## KNaRhH5 (Cm)
DFT-r2SCAN results
energy above the lowest-energy combination of other phases: 57 meV/atom

## L12 Al₃Sc (Pm3̄m), at 10 GPa
PBE+D2 results
wavenumber of the lowest-lying optical phonon at the Brillouin zone centre (negative if imaginary): 264.0 cm^-1

## ordered Mg₀.₅Hg₀.₅S (P4̄m2), +1% biaxial strain in the (001) plane
DFT-PBEsol results
v_L (polycrystal): 3.970 km s⁻¹
speed of sound (shear waves, polycrystal): 1.823 km s⁻¹
Θ_D (elastic): 212.1 K

## cubic CTa, at 8 GPa
DFT-PBEsol results
V/N: 10.7 A^3/atom
experiment: CTa (Fm-3m) at ambient pressure: volume 11.04 Å³/atom (diffraction)

## RhRu (P3̄m1)
DFT-PBEsol results
basal-plane resistivity scaling figure of merit (ρ_0λ): 4.457 10⁻¹⁶ Ω m²
product of resistivity and electron mean free path along the c direction: 6.601 10⁻¹⁶ Ω m²

## CuLiS (P4/nmm)
DFT-HSE06 results
calculated smallest direct band-gap energy E_g,dir: 2.33 eV

## CrF₃ (Fddd), Liᵢ
r2SCAN+rVV10 results
Li binding energy (one added atom): 2.24 eV
insertion voltage for a single Li atom: 2.24 V
lattice volume expansion due to a single lithium interstitial: 11.4 Å^3
net spin moment change of the simulation cell after inserting one lithium atom: 1 μB

## F₂O₄PbTh₂ (P3̄m1)
DFT-r2SCAN results
V/N: 15.4 A^3/atom

## SrCaNCl (R-3m), start: r²SCAN
G0W0@r2SCAN results
lowest direct QP gap from one-shot GW starting from r2SCAN: 3.66 eV
r2SCAN-based G0W0 direct–fundamental gap difference: 0.00 eV

## CoO₆RuSr₂ (P1̄)
DFT-r2SCAN results
density: 6.00 g cm⁻³
energy above the lowest-energy combination of other phases: 6 meV/atom
cohesive energy: 5.25 eV per atom

## beta-N₃Na
DFT-r2SCAN results
hole effective mass (harmonic mean over directions): 2.141 m_0

## BaCuFeO₅Tm (P4mm)
DFT-r2SCAN results
remark: 4f levels left out
calculated E_gap: 0.46 eV

## LiAlO2 (R-3m), on the lattice of LiRhO2
GLLB-SC results
calculated E_gap: 7.49 eV

## Li₂NiSi₂Y (Cmcm)
DFT-PBE results
net magnetic moment μ: 0.00 Bohr magnetons per atom

## LaOsSi₃ (I4mm)
DFT-r2SCAN results
density: 7.48 g cm⁻³
cohesive energy: 5.88 eV per atom
density of states at the Fermi level: 0.37 per eV per atom

## Cl₆PdPt (P1̄)
r2SCAN+rVV10 results
V/N: 21.9 A^3/atom

## β-Zr
DFT-r2SCAN results
N(E) within ~0.4 eV of E_F: 1.692 states/eV per atom

## PtS₂Se₂Zr (Pm)
DFT (LDA) results
hole effective mass (harmonic mean over directions): 0.698 m_0

## AsGeTe (R3m)
r2SCAN+D4 results
density: 5.68 g cm⁻³
density of states at the Fermi level: 0.12 per eV per atom

## ordered Hf₀.₂Ti₀.₈N (Immm), (001) facet, 22.7 Å film
DFT-PBEsol results
workfunction: 3.09 eV

## CaFNa₃O₈S₂ (I222)
DFT-PBEsol results
net magnetic moment μ: 0.00 Bohr magnetons per atom

## AuPtSc₂ (P4/mmm)
r2SCAN, for the best-conducting or the mean polarisation results
remark: above a zero of ε1 at 2.42 eV that is too damped to count
energy of the lowest-lying plasmon mode for the most conducting or the mean polarization: 11.93 eV

## AlGa₂N₃ (P3m1)
DFT-PBEsol results
lattice constant a: 3.152 Å
length of lattice vector c: 7.719 Å
density: 5.212 g cm⁻³
nearest-neighbor distance averaged over all atoms: 1.918 Å

## Cd₂Sc (Fd3̄m)
DFT-r2SCAN results
calculated E_gap: 0.00 eV